First-principles data

r²SCAN+rVV10 gives Tl$_{3}$Y$_{3}$TiS$_{8}$ [R-3m] an average partial charge on thallium by Bader partitioning of 0.65 e, an average partial charge on yttrium by Bader partitioning of 2.01 e, an average partial charge on titanium by Bader partitioning of 1.91 e and an average partial charge on sulfur by Bader partitioning of -1.23 e.
GW (G0W0@r²SCAN) predicts that KBa$_{2}$SrPOTe [Imm2] has a calculated band-gap energy of 2.6 eV.
GGA-PBEsol gives Al$_{\mathrm{Ge}}$ in Sc$_{4}$Ge$_{2}$O [I4/mmm] (on 1 of 10 sublattice sites) a DOS near E$_{F}$ (about ±0.4 eV) of 0.754 states/eV per atom.
r²SCAN gives Co$_{3}$PtCu [R3m] (external pressure of 2.5 GPa) an a-axis lattice constant of 2.587 angstrom, a unit cell dimension c of 31.18 angstrom, a theoretical density of 12.01 g/cc and an avg. NN distance r$_{NN}$ of 2.489 angstrom.
r²SCAN predicts that ScGaTi$_{2}$NbSbO$_{12}$ [Cm] has a theoretical density of 5.16 g/cc, a signed distance to the hull of all other phases (positive above) of 37 meV/atom and an E$_{coh}$ per atom of 6.09 eV per atom.
HSE predicts that Mg$_{2}$HfZr$_{3}$In$_{6}$ [I4mm] (external pressure of 3 GPa) has a DOS near E$_{F}$ (about ±0.4 eV) of 0.400 states/eV per atom.
r²SCAN+rVV10 gives Cr(110) on C-ended MoC(0001) (tungsten carbide structure) an ideal work of separation (W$_{sep}$) of 7.35 J/m², an effective work of adhesion min(W$_{sep}$, 2γ_metal) of 6.27 J/m², a wetting angle θ of 0 degrees and an interfacial distance of 1.26 angstrom.
r²SCAN gives lead-tin yellow type I (Pb$_{2}$SnO$_{4}$) [P4$_{2}$/mbc] (at a temperature of 600 K) a median phonon MFP for thermal transport of 22 nm, a median group velocity of heat-carrying phonons of 1.8 km s⁻¹ and a median heat-carrier lifetime of 12 ps.
r²SCAN with HSE06 band edges gives O$_{\mathrm{S}}$ in hafnium(IV) sulfide [Fd-3m] (growth conditions most conducive to defect formation) a formation energy (E$_{F}$ = E$_{g}$/2) of 0.60 eV.
r²SCAN+rVV10 with HSE06 band edges predicts that cubic InP (110) covered by rhombohedral Sr$_{3}$P$_{2}$O$_{8}$ (01-12) has a VBO (Sr$_{3}$P$_{2}$O$_{8}$ relative to InP) of -2.68 eV and a CBO (Sr$_{3}$P$_{2}$O$_{8}$ relative to InP) of 3.47 eV.
r²SCAN predicts that dichromium pentafluoride [C2/c] has an average volume per atom of 13 Å³/atom. When Cr2F5 (C2/c) is measured, the volume is 12.85 Å³/atom (diffraction).
r²SCAN+rVV10 gives Cu2MgSiSe4 [I-4] a total magnetic moment per atom of 0.0 μB/atom.
r²SCAN predicts that a (11-20)-oriented Ba$_{3}$AgBiO$_{6}$ surface [R-3c] (outermost layer Ba$_{2}$O$_{2}$, subsurface Ba) has an outward relaxation of surface O atoms relative to the slab center of 0.10 angstrom and an outward relaxation of surface Ba atoms relative to the slab center of -0.19 angstrom.
r²SCAN gives CuAu7Al2 [I4/mmm] an average atomic basin volume of copper from Bader analysis of 11.9 Å³, an average atomic basin volume of gold from Bader analysis of 21.7 Å³ and an average atomic basin volume of aluminum from Bader analysis of 5.5 Å³.
r²SCAN predicts that In$_{2}$Al$_{3}$AsP$_{4}$ [R3m] has a softest optical mode frequency at q = 0 (negative if unstable) of 44.72 cm⁻¹.
r²SCAN gives Au$_{\mathrm{Zn}}$ in TiZnIn$_{2}$ [P4/mmm] (on 1 of 8 sublattice sites) a substitution energy of -0.6 eV.
r²SCAN+U shifted to the HSE06 gap gives PmMo$_{3}$(BO$_{3}$)$_{4}$ [R32] (remark: 4f levels left out) an absorption threshold for vertical transitions at α = 1 μm⁻¹ of 4.03 eV, a calculated absorption edge offset above E$_{g}$ of 0.10 eV, an absorption threshold for vertical transitions at α = 10 μm⁻¹ of 4.45 eV, a direct-transition absorption coefficient α(589 nm) of 0.00 per μm and a limiting efficiency of a 0.5-micrometre-thick solar cell based on the direct absorption spectrum of 0.0 %.
r²SCAN predicts that CoNiAl$_{2}$ [P4/mmm] has an on-site magnetic moment m_Co of 0.99 Bohr magnetons and an on-site magnetic moment m_Ni of 0.20 Bohr magnetons.
r²SCAN predicts that InGaSn$_{3}$ [P2$_{1}$/m] has an EFG V$_{zz}$ (In) of 1.58 ×10²¹ V/m², an EFG asymmetry (In) of 0.87, a size of the In NMR quadrupolar coupling C$_{Q}$ of 29.5 MHz, a highest-frequency In NQR line of 4.60 MHz, an EFG V$_{zz}$ (Ga) of -2.18 ×10²¹ V/m² and an EFG asymmetry (Ga) of 0.77.
HSE predicts that Ca$_{3}$InSb$_{3}$ [Pnma] has a calculated direct band gap of 0.61 eV, a calculated E$_{gap}$ with SO coupling of 0.42 eV and a calculated lowest direct energy gap with spin–orbit effects of 0.42 eV.
rVV10 gives VCo$_{3}$Al$_{2}$ [P4/mmm] (at the lattice parameters of ZrCo$_{3}$Al$_{2}$) a DOS near E$_{F}$ (about ±0.2 eV) of 0.781 states/eV per atom, a spin polarization around the Fermi energy of 50.83 % and a largest atomic spin magnetic moment of 0.783 Bohr magnetons.
r²SCAN with HSE06 band edges gives Va$_{\mathrm{O}}$ in strontium dialuminate [C2/c] (4e position (0, 0.47, 0.25), grown under conditions most conducive to this defect) (remark: further charges may be stable) an E$_{f}$(q = +2, E$_{F}$ = E$_{VBM}$) of -5.20 eV, an E$_{f}$(q = +1, E$_{F}$ = E$_{VBM}$) of -1.60 eV and an E$_{f}$(q = 0, E$_{F}$ = E$_{VBM}$) of 0.96 eV.
TASK predicts that C$_{14}$H$_{12}$N$_{2}$O$_{4}$ [P-1] (external pressure of 6 GPa) (remark: doubtful) has a reciprocal of the direction-averaged inverse hole effective mass of 5.197 mₑ.
HSE gives ScCsTe$_{2}$O$_{8}$ [P-3m1] a ΔH$_{f}$ of -1.6 eV per atom.